Simulation summary

MgNb4VO12 (P1)
functional: r²SCAN+U shifted to the HSE06 gap
theoretical energy difference ΔE (absorption onset minus band gap): 0.05 eV
absorption threshold for vertical transitions at α = 10 μm⁻¹: 1.81 eV
α$_{dir}$(589 nm): 13 per μm
ideal solar cell efficiency for a 0.5 μm thick absorber with direct absorption only: 28.0 %

YBiO$_2$Br$_2$ (P4mm)
functional: r²SCAN+rVV10
principal EFG component V$_{zz}$ at the Y site: 7.17 ×10²¹ V/m²
η of the EFG at Y: 0.00
principal EFG component V$_{zz}$ at the Bi site: -12.5 ×10²¹ V/m²
η of the EFG at Bi: 0.00
Bi quadrupolar coupling constant C$_Q$ (absolute value): 128 MHz
frequency of the uppermost Bi NQR line: 21.3 MHz

NiMnF6 (R-3)
functional: r²SCAN+U
MFP above which phonons contribute half of κ$_L$ at 300 K from the Boltzmann transport equation with r²SCAN+U: 30.3 nm
Γ$_{4ph}$/Γ$_{total}$ of heat-carrying phonons at 300 K (r2SCAN+U, BTE): 8.4 %

CuGa$_3$As$_2$Te$_2$ (P$\bar{4}$m2)
functional: r²SCAN+rVV10
tellurium 5p band centre (filled states only, valence band top at zero): -3.43 eV

Ba$_2$Ni$_2$Rh (R$\bar{3}$m)
functional: r²SCAN+rVV10
PDOS(E$_F$) of barium 5d orbitals per eV per atom of Ba: 0.31
PDOS(E$_F$) of nickel 3d orbitals per eV per atom of Ni: 0.44
PDOS(E$_F$) of rhodium 4d orbitals per eV per atom of Rh: 0.47

RuTe2 (P-31m)
functional: r²SCAN
volumetric mass density: 8.39 g/cc
energy relative to competing phases: 118 meV per atom
cohesive energy per atom: 3.89 eV atom⁻¹
measured: RuTe2 (pyrite, Pa-3): density = 9.066 g/cm³

La$_4$Ir$_2$S (C2/m)
functional: r²SCAN
DOS at E$_F$ with SOC: 0.57 per eV per atom
atomization energy per atom with SOC: 5.55 eV atom⁻¹

Ti$_2$MnSi$_2$ (P4/mbm)
functional: r²SCAN
interband imaginary permittivity ε″ at 3 eV: 14
interband imaginary permittivity ε″ at 5 eV: 9.6

CaFe2O(BO3)2 (R32)
functional: r²SCAN+U and HSE06
highest longitudinal piezoelectric constant e: 0.31 C/m²
maximum longitudinal piezoelectric coefficient d$_{33}$*: 4.5 pC/N
largest piezoelectric shear constant d: 13.5 pC/N
magnitude of the hydrostatic piezoelectric strain constant: 0.0 pC/N
highest longitudinal piezoelectric coefficient g: 76.2 mV m/N
maximum thickness-mode electromechanical coupling coefficient k_t²: 1.1 %

Sc$_3$Ni$_2$Ag (P4/mmm)
functional: r²SCAN
principal EFG component V$_{zz}$ at the Ni site: 0.26 ×10²¹ V/m²
η of the EFG at Ni: 0.00
Ni quadrupolar coupling constant C$_Q$ (absolute value): 1.00 MHz
frequency of the uppermost Ni NQR line: 0.500 MHz
principal EFG component V$_{zz}$ at the Ag site: -1.11 ×10²¹ V/m²
η of the EFG at Ag: 0.00

AlHf$_4$N$_3$ (P6$_3$/mmc), Ca at infinite dilution
functional: r²SCAN
solution energy of Ca: -0.29 eV
Ca solution enthalpy at saturation: -0.20 eV
volume change per Ca solute atom: 3.0 Å3

MgMnInO$_4$ (P4$_1$22), temperature: 600 K
functional: r²SCAN+U
median mean free path Λ of thermal energy carriers: 42 nm
median group velocity of heat-carrying phonons: 3.5 km/s
median τ$_{ph}$ (heat carriers): 10 ps

PbSn$_4$S$_5$ (R$\bar{3}$m)
functional: r²SCAN
remark: without LO-TO splitting
highest phonon wavenumber at q = 0 (without LO–TO splitting): 232 cm-1

MgMo2Si2 (P4/mbm), (100) surface, ending in half a plane of Mg over Si
functional: r²SCAN
vacuum work function: 3.92 eV

Y$_2$(SeO$_3$)$_3$ (P$\bar{1}$)
functional: r²SCAN
hull distance: 0.0 meV per atom
cohesive energy per atom: 5.00 eV atom⁻¹
volumetric mass density: 4.33 g/cc

ScPd$_7$Au$_4$ (P$\bar{1}$)
functional: r²SCAN
first-neighbor distance r(Sc–Pd): 2.76 Å
distance between nearest palladium atoms: 2.78 Å
first-neighbor distance r(Pd–Au): 2.79 Å

Th2Zn17-type Th$_2$Co$_{17}$
functional: r²SCAN + SOC
magnetocrystalline anisotropy constant: 0.94 MJ/m³
E$_{MCA}$: 0.084 meV per magnetic atom
μ₀H_K: 1.9 T
κ (magnetic hardness): 0.86
upper bound on (BH)_max: 318 kJ/m³
total spin magnetisation (μ₀M_spin): 1.26 T
measured: magnetic anisotropy constant = -0.53 MJ/m³ (298 K), saturation moment per atom = 1.27 μB (Th2Zn17 type, 0 K)

wurtzite AlN, complex of a native N interstitial and substitutional Ge on the Al site
functional: HSE
remark: the host may rearrange around Ge_Al–N_i(-4); Ge_Al–N_i(-4) may not be converged; shallow levels aren't counted
min. stable charge state: -4 e

FeHP$_2$O$_7$(0 0 1) surface (P2$_1$/c), terminated by H over Fe, from the bulk band edges
functional: HSE
surface EA: 6.60 eV

CsFe(SO4)2 (P-3m1)
functional: r²SCAN+U
principal EFG component V$_{zz}$ at the Cs site: 3.46 ×10²¹ V/m²
η of the EFG at Cs: 0.00
Cs quadrupolar coupling constant C$_Q$ (absolute value): 0.287 MHz
frequency of the uppermost Cs NQR line: 0.061 MHz
principal EFG component V$_{zz}$ at the Fe site: 1.20 ×10²¹ V/m²
η of the EFG at Fe: 0.03

CaSi$_2$Se$_5$ (Cmce), ion: Mn2+
functional: a hybrid's calculation of manganese's light (HSE06 ΔSCF on r²SCAN+U's structure, scaled to measurement)
Mn²⁺ emission energy: 1.51 eV

Cu$_2$FeSnS$_4$ (I$\bar{4}$2m)
functional: r²SCAN
shear modulus of elasticity: 29 GPa
modulus of elasticity: 78 GPa

SbAs2Se6 (C2/c)
functional: r²SCAN+rVV10
PDOS(E$_F$) of antimony 5s orbitals per eV per atom of Sb: 0.27
PDOS(E$_F$) of antimony 5p orbitals per eV per atom of Sb: 0.073
PDOS(E$_F$) of arsenic 4s orbitals per eV per atom of As: 0.056
PDOS(E$_F$) of arsenic 4p orbitals per eV per atom of As: 0.061
PDOS(E$_F$) of selenium 4p orbitals per eV per atom of Se: 0.31

BaSnS$_2$ (P2$_1$/m)
functional: r²SCAN+rVV10
splitting of the top two valence bands: 0.11 eV